DFT results

Calculations on ordered Mg₀.₅Zn₀.₅S in P4̄m2 with r2SCAN yield a max. phonon frequency of 424 cm-1, a highest zone-center longitudinal optical phonon frequency of 423 cm-1, a centroid of the phonon DOS of 231 cm-1, a Debye temperature θD from the average phonon frequency of 444 K, a largest phonon band gap of 17 cm-1 and a phonon zero-point energy EZP of 43.0 meV/atom.

Calculations on AgAuBi₆Sn₄ in P1 with r²SCAN+rVV10 yield a D(E) averaged from about 0.4 eV below to about 0.4 eV above EF of 0.200 states/eV per atom and an energy of mixing ΔE_mix (reference states: AgSn₂Bi₃ and AuSn₂Bi₃, both in space group Cc) of 0.214 meV/atom.

Calculations on BaLa₂O₂ in I4/mmm with LDA yield a calculated VBM–CBM gap of 0.00 eV.

With r²SCANh, we obtain for type-a CuF₃K a calculated VBM–CBM gap of 3.19 eV.

Calculations on 57R-CSi with r2SCAN (remark: signs depend on the cell's orientation) yield a second-order non-linear optical coefficient d33 of 10.6 pm/V, a second-order non-linear optical coefficient d31 of -5.73 pm/V and a second-order non-linear optical coefficient d22 of 0.42 pm/V.

With a dielectric-dependent hybrid+SOC, we obtain for a strontium hafnate/lanthanum scandate heterostructure, (001) orientation, at the in-plane lattice constant of LaGa₀.₅In₀.₅O₃ a band offset VBM(first layer) − VBM(second layer) of -0.481 eV, a calculated band gap Eg of the first layer of 6.304 eV and a calculated band gap Eg of the second layer of 6.187 eV.

With mBEEF, we obtain for YCuAl5 in P4/mmm a D(E) averaged from about 0.2 eV below to about 0.2 eV above EF of 0.282 states/eV per atom.

With r²SCAN+rVV10, we obtain for LiPaSe₃Tl in P2₁/m a largest on-site spin moment (sphere-integrated) of 0.95 Bohr magnetons.

With rev-vdW-DF2, we obtain for MoNb₇ in I4/mmm a D(E) averaged from about 0.2 eV below to about 0.2 eV above EF of 1.276 states/eV per atom.

Calculations on Ni₆Sc₃Zn₂ in Im3̄m with r2SCAN (remark: metallic, and in good metals electrons carry most of the heat) yield a Pugh ratio (K/G) of 1.97, a compressional wave velocity of 5.63 km s⁻¹, a vt of 3.10 km s⁻¹, a vm of 3.45 km s⁻¹, a T_Debye of 425 K and a κph,min of 1.1 W/(m·K).

With r2SCAN, we obtain for Ga₂La₅ in Ibam a shortest La–Ga distance of 3.14 Å.

Calculations on CaMgIn4S8 in R3m with r2SCAN yield a highest thickness-shear piezoelectric coupling K² of 4.9 %, a maximum e31,f of 0.49 C m⁻² and a max. energy harvesting FoM of 2.1 GPa.

Calculations on S₃Sb₂ in R3̄m with HSE06 yield an electron density-of-states effective mass (HSE06) of 0.34 m_e, an electron Fermi-surface complexity factor calculated with the HSE06 hybrid functional of 1.6, a HSE06 electron effective mass along the lightest direction of 0.18 m_e, a HSE06 electron effective mass along the heaviest direction of 1.75 m_e, a smallest HSE06 direct gap between the first and second conduction bands near the band edge of 0.92 eV and an assured electron complexity factor (HSE06) of 1.6.

Calculations on Sr2Zn3As2O2 in I4/mmm with r²SCAN+rVV10 yield a calculated VBM–CBM gap of 1.03 eV.

Calculations on OScSn in P4/nmm with PBEsol yield a formation energy from the elements of -2.13 eV/atom.

With r²SCAN+U, we obtain for BaCoO₃ in C2 a me* at 8° from a of 2.8 m_e, an effective electron mass in the b direction of 3.4 m_e and a me* at 8° from the ab-plane normal of 13 m_e.

With PBEsol, we obtain for Co₈Ir₈Sc₆Si₇ in Fm3̄m (compare: mixture) a V_PBEsol of 13.58 Å³ per atom, an E_f (PBEsol) of -0.800 eV/atom and a maximum atomic moment m_max at the PBEsol level of 0.52 Bohr magnetons.

With r2SCAN, we obtain for rhombohedral BaBiO₃ a conduction-band effective mass of 0.26 m_e.

With r²SCAN+SOC, we obtain for CB electrons in As₆Ba₂O₁₁ in P1 a Seebeck coefficient at 300 K and a carrier concentration of 1e+18 cm⁻³ of -695 μV/K, a Seebeck coefficient at 300 K and a carrier concentration of 1e+19 cm⁻³ of -497 μV/K, a Seebeck coefficient at 300 K and a carrier concentration of 1e+20 cm⁻³ of -298 μV/K and a Seebeck coefficient at 300 K and a carrier concentration of 1e+21 cm⁻³ of -101 μV/K.

With r²SCAN+rVV10, we obtain for AgGaP₂S₆ in Pbca an E_hull of 0.0 meV/atom, an atomisation energy per atom of 3.59 eV/atom and a theoretical density of 3.18 g/cm^3.

With r2SCAN, we obtain for the (010) surface plane of C₅TaTi₅ in C2/m (outermost layer C5TaTi5, subsurface C5TaTi5) a surface energy of 1.78 J/m^2.

With r2SCAN, we obtain for a neutral V_Ga center (next to 8 Ga and 4 Mg) in ordered Mg₀.₅Zn₀.₅Ga₃ in P4/mmm (32-atom supercell) a D(E) averaged from about 0.4 eV below to about 0.4 eV above EF of 0.362 states/eV per atom.

With r2SCAN, we obtain for LaCo6Ge4 in P-6m2 a 4s-projected electron count per Ge site in the occupied bands of 1.4, a germanium 4s band centre (filled states only, Fermi level at zero) of -9.27 eV, a 4p-projected electron count per Ge site in the occupied bands of 3.0 and a germanium 4p band centre (filled states only, Fermi level at zero) of -3.82 eV.

Calculations on beta-InSe (uniaxial strain ∥ [11̄00]: +2%) with PET-OMat-S+D3(BJ) (machine-learned potential) (remark: without LO-TO splitting) yield a highest Γ-point phonon frequency of 219 cm-1. Experimentally, unstrained InSe (P63/mmc) has a highest zone-centre phonon of 227 cm⁻¹ (micro-Raman at room temperature).